Simulation summary

crystal, space group, experiment, method, remark, volume per atom [Å³ per atom]
AgAu₅In₂, "I4/mmm, tetragonal", -, HISS, doubtful: it relaxed to a cell whose proportions differ from the given one's by over 8%, 18.3
SrIrFeB₂, "I4̄m2, tetragonal", -, HSE, doubtful, 15.8
zinc silicon nitride (ZnSiN₂), "I4̄2d, tetragonal", -, PBEsol+U, -, 10.0
cobalt titanium trioxide (CoTiO₃), "R3̄, rhombohedral", volume = 10.27 Å³/atom (diffraction), r2SCAN+rVV10, -, 10.1